[r²SCAN] SnAl5La12 (Immm): volume per atom = 32.9 A^3/atom
[r²SCAN] MnSiO3 (P21/c): volume per atom = 11.6 A^3/atom; vs observed: volume 11.39 Å³/atom (diffraction)
[PET-OMAD-S (machine-learned potential)] ordered HfSi0.5Ge0.5O4 (I-4m2): volume per atom = 11.1 A^3/atom
[r2SCAN+rVV10] Bi3Ba6O2 (I4/mmm): volume per atom = 36.3 A^3/atom